[experimental] Cu3C4N20H12 (P-1, Z = 2, 296 K, diffraction): volume of the unit cell = 867 Å³
[experimental] CaLi2 (MgZn2 type (C14), P63/mmc, 12 atoms per cell): volume of the unit cell = 348 Å³
[experimental] CaV3O7 (Pnma, Z = 4, 237 K, diffraction): volume of the unit cell = 572 Å³
[experimental] FeAg2SnS4 (I-42m, Z = 2, diffraction): volume of the unit cell = 361 Å³
[experimental] NiAl (β, ordered bcc, Pm-3m, 2 atoms per cell): volume of the unit cell = 25 Å³
[experimental] TiZn3 (Pm-3m, 4 atoms per cell, diffraction): volume of the unit cell = 61 Å³
[experimental] SrSO4 (Pnma, 24 atoms per cell, diffraction): volume of the unit cell = 308 Å³
[experimental] LiWCl6 (R3, hexagonal axes, 96 atoms per cell, 293 K, diffraction): volume of the unit cell = 2330 Å³
[experimental] Fe2NiP (rhabdite, Ni3P type, I-4, 32 atoms per cell, single crystal, natural meteorite crystal, X-ray diffraction): volume of the unit cell = 365 Å³
[experimental] LaMgRh (Pnma, 24 atoms per cell, diffraction): volume of the unit cell = 543 Å³
[experimental] ZnO (zincblende, F-43m, Z = 4, 298 K): volume of the unit cell = 96 Å³
[experimental] LiGa2Ru (Fm-3m, 16 atoms per cell, diffraction): volume of the unit cell = 224 Å³
[experimental] BaAg2Sn2 (ThCr2Si2 type, I4/mmm, Z = 2, X-ray diffraction): volume of the unit cell = 263 Å³
[experimental] FeO (NaCl type, Fm-3m, Z = 4, 298 K): volume of the unit cell = 81 Å³
[experimental] FeC6O6N2H6 (P-1, Z = 1, 293 K, diffraction): volume of the unit cell = 207 Å³
[experimental] Yb15C19 (P-421c, 68 atoms per cell, diffraction): volume of the unit cell = 971 Å³